1. Cd2SnO4 (cadmium stannate) (Pbam): CHGNet 0.3.0+D3(BJ) (machine-learned potential) atomic volume 13.0 A^3/atom [experimental value: volume 12.51 Å³/atom (diffraction)]
2. NiFe3Co3 (Fmm2): MACE-MPA-0 (machine-learned potential) atomic volume 11.5 A^3/atom
3. NiLi (Pm-3m): PBEsol atomic volume 10.6 A^3/atom
4. Cd2HgZn3S6 (P3m1), (10-10)-plane biaxial strain: +2%: PET-MAD-S 1.6+D3(BJ) (machine-learned potential) atomic volume 22.5 A^3/atom
5. HfS (hafnium monosulfide) (P6_3/mmc): HSEsol atomic volume 16.4 A^3/atom
6. DyCr(BO3)2 (R-3): r2SCAN+U atomic volume 10.2 A^3/atom
7. Mn7Ge (Fm-3m): PET-OMat-S (machine-learned potential) atomic volume 12.0 A^3/atom
8. Ga7AlSe5S3 (P3m1), under 3 GPa pressure: r2SCAN+D3(BJ) atomic volume 21.7 A^3/atom
9. Ba2AgSbO6 (I4/m), -1.2% strain applied along the [001] axis: PBEsol atomic volume 14.3 A^3/atom
10. hexagonal barium fluoride: PET-MAD-S 1.6 (machine-learned potential) atomic volume 16.9 A^3/atom [experimental value: BaF2 (Fm-3m): volume 19.86 Å³/atom (diffraction)]
11. K4Pt2C4H (Cm): r2SCAN+rVV10 atomic volume 21.4 A^3/atom
12. PbAc2NiO6 (C2/m): r2SCAN+U atomic volume 14.1 A^3/atom